C10H4O2S2 (space group P21/c) by r²SCAN+rVV10 -> electron effective mass m* 2.50 m_0
SrMgF4 (space group P21) by revPBE+D3 -> cell volume per atom 13.8 Å³/atom [measured: volume 13.31 Å³/atom (298 K, diffraction)]
Cu2MgSiSe2S2 (space group C2, no. 5) by r²SCAN + SOC -> valence-band spin splitting 0.00 meV, valence-band spin-splitting coefficient α 0.06 eV Å, spin-splitting energy ΔE (CB) 0.00 meV, linear spin-splitting coefficient of the conduction band 0.06 eV Å
ilmenite NiTiO3, double counting: following, bands: r2scan, kelvin: 600, wavelength: 633 by r²SCAN+DMFT at 600 K with no U on the anions, paramagnetic, at long wavelengths -> DMFT refractive index n in the long-wavelength limit 2.27
MgGa2SnAs4 (space group I-42m), at 300 K by r²SCAN+rVV10 -> median free path ℓ of the phonons that carry heat 230 nm, median phonon group velocity (heat-carrying modes) 2.3 km/s, median heat-carrier lifetime 99 ps
Ca2Cu4InSn3 (space group P-4m2) by r2SCAN -> spectral position of the reflectivity minimum 500 nm, reflectance at the dip 42 %
Ca6Co5O15 (space group C2, no. 5) by r²SCAN+U -> cell volume per atom 11.3 Å³/atom
ZnMn2Te4 (space group Fd-3m) by r²SCAN+rVV10 -> shear elastic modulus 15.7 GPa, elastic modulus (E) 42.9 GPa, Poisson's ratio ν 0.37, crystal density 6.05 g cm⁻³, bulk modulus 53.8 GPa, universal anisotropy index (5G_V/G_R + K_V/K_R − 6) 1.1
MgAg4Au5 (space group P4/mmm, no. 123) by r2SCAN -> imaginary part of the dielectric constant due to interband transitions at 3 eV 5.3, imaginary part of the dielectric constant due to interband transitions at 5 eV 4.1
Li2SrYF8 (space group I-4, no. 82) by r2SCAN -> ⟨V_Bader⟩(Li) 3.0 Å3, ⟨V_Bader⟩(Sr) 15.8 Å3, ⟨V_Bader⟩(Y) 11.6 Å3, ⟨V_Bader⟩(F) 15.2 Å3
Cr(SO4)F (space group C2/c) by r²SCAN+U -> shear elastic modulus 52.7 GPa, elastic modulus (E) 128 GPa, Poisson's ratio ν 0.21, crystal density 3.46 g cm⁻³, bulk modulus 61.1 GPa, universal anisotropy index (5G_V/G_R + K_V/K_R − 6) 2.2
Sr5SiSb2 (space group Pnma) by r²SCAN+rVV10 -> energy separation between the two highest valence bands 0.00 eV
La2CuGe3 (space group Fmmm) by r2SCAN -> mean Bader charge on lanthanum atoms 1.46 e, mean Bader charge on copper atoms -0.43 e, mean Bader charge on germanium atoms -0.83 e
KIn2TaCl8 (space group P-1, no. 2) by r²SCAN+rVV10 -> electron effective mass m* 4.40 m_0
YTe2 (space group Immm, no. 71) by r²SCAN+rVV10 -> zz component of the Y electric-field-gradient tensor in its principal axis system -0.83 ×10²¹ V/m², (V_xx − V_yy)/V_zz at the Y site 0.64
Ta3Mo8 (space group C2/m) by r2SCAN -> PDOS(E_F) of tantalum 5d orbitals per eV per atom of Ta 0.36, PDOS(E_F) of molybdenum 4d orbitals per eV per atom of Mo 0.39
SrCa2Te3 (space group P-3m1, no. 164), hole carriers by HSE06 + SOC -> Seebeck coefficient α for a doping density of 1e+18/cm³ at 300 K 443 uV/K, Seebeck coefficient α for a doping density of 1e+19/cm³ at 300 K 252 uV/K, Seebeck coefficient α for a doping density of 1e+20/cm³ at 300 K 94 uV/K
Ce3Y2ThN6 (space group C2/m, no. 12) by HSE06 -> computed band gap 0.00 eV
ScSiSe3 (space group R-3, no. 148) by HSE06 -> high-frequency relative permittivity 6.63, refractive index 2.58, birefringence Δn 0.506, reflectivity below the band gap 0.194, electronic contribution to the polarizability 18.9 Å³ per formula unit
PbTiO3 (space group C2/c, no. 15) by HSE06 -> computed lowest direct bandgap 3.96 eV, computed band gap including spin-orbit coupling 3.75 eV, computed direct band gap with SOC 3.84 eV
Na2ScInSi4O12 (space group C2, no. 5) by r2SCAN -> electron effective mass m* 0.52 m_0
amorphous Sb40P9Se51 by r²SCAN+rVV10 (remark: a learned potential made the glass) -> volumetric mass density 5.09 g cm⁻³
Ti6VO12 (space group P-1, no. 2) by r²SCAN+U -> magnetization M 0.26 μB per atom
Hf2TaFe (space group P4/mmm, no. 123) by r2SCAN -> density of states at the Fermi level with spin-orbit coupling 0.77 per eV per atom, E_coh (SOC) 6.03 eV/atom